DFT results

| Formula | Symmetry | System | Theory | Remark | Result |
|---|---|---|---|---|---|
| GeNRhSr | P4/nmm | - | r²SCAN | - | CIE L* 69; a* 2; CIELAB yellow-blue coordinate b* 9; CIELAB chroma C* 10 |
| Cs2HgS8Sb4 | P-1 | - | r2SCAN+rVV10 | - | energy above the hull (EAH) 5 meV per atom; cohesive energy of the solid 3.16 eV/atom; ρ_calc 4.39 g/cm³; SOC-corrected formation energy -0.620 eV/atom |
| Mg2SrZn4 | I4/mmm | - | r²SCAN | - | Sr 4d PDOS at E_F (states/eV/Sr atom) 0.37; Zn 3d PDOS at E_F (states/eV/Zn atom) 0.003 |
| Cl4Cu3O12Te4Yb2 | P-1 | - | r2SCAN+U+rVV10 | One compound that might be among its lowest competing phases, Yb3Cu3(TeO3)4Cl6 (from the Materials Project, space group P2/c, with 56 atoms in its primitive cell), went uncalculated, so the energy above the hull may be too low | energy above the hull (EAH) 0.0 meV per atom |
| CN5Zr6 | P-3m1 | - | HSE | - | theoretical energy band gap 0.00 eV |
| Ag2O(110)/KErS2(10-14) interface | - | - | r2SCAN+rVV10 | - | ideal work of separation 1.33 J/m2; minimum interfacial distance 2.10 Å; interface dipole (ID) 0.190 eV |
| Al7BaLa7Li16O32Si | I-4 | - | PBEsol ΔSCF, scaled to measurement | - | estimated lowest 4f→5d absorption energy of Ce³⁺ 3.25 eV |
| Ag2GeMgTe4 | I-4 | temperature: 600, carriers: electrons, doping: 19 | phonons at Γ and the response to a field (r2SCAN+rVV10) | - | zero-frequency dielectric constant ε(0) given to AMSET 11.7; effective polar phonon energy 21 meV |
| CoF6MgSn | P312 | - | r2SCAN+U | - | Curie-Weiss temperature θ_CW -1.7 K |
| O5Ra2Sc2 | Pbam | - | r²SCAN | - | formation enthalpy -3.32 eV/atom |
| Ni3Si2 | Cmcm | - | r²SCAN | - | ⟨V_Bader⟩(Ni) 11.1 Å³; ⟨V_Bader⟩(Si) 11.1 Å³ |
| Rh4ZnIn3 | P4/mmm | - | r²SCAN | - | Rh 4d PDOS at E_F (states/eV/Rh atom) 0.29; Zn 3d PDOS at E_F (states/eV/Zn atom) 0.009; In 5s PDOS at E_F (states/eV/In atom) 0.010; In 5p PDOS at E_F (states/eV/In atom) 0.11 |
| C3Ga3Hf2Mo4 | C2/c | - | r²SCAN | - | Hf 5d PDOS at E_F (states/eV/Hf atom) 0.39; Mo 4d PDOS at E_F (states/eV/Mo atom) 0.90; Ga 4s PDOS at E_F (states/eV/Ga atom) 0.031; Ga 4p PDOS at E_F (states/eV/Ga atom) 0.17; C 2p PDOS at E_F (states/eV/C atom) 0.12 |
| Li3S6Sc2Ti | C2/m | - | r²SCAN | - | energy above the hull (EAH) 18 meV per atom; cohesive energy of the solid 4.81 eV/atom; ρ_calc 2.78 g/cm³ |
| AsLuPt5 | P4/mmm | - | OFR2 | - | formation enthalpy -0.76 eV/atom |
| lithium cerium tetraphosphate | C2/c | (001) surface plane, top layer O (out of PO2), then O, PO (out of PO2) and PO | r2SCAN+U | - | surface energy γ 0.79 J/m2 |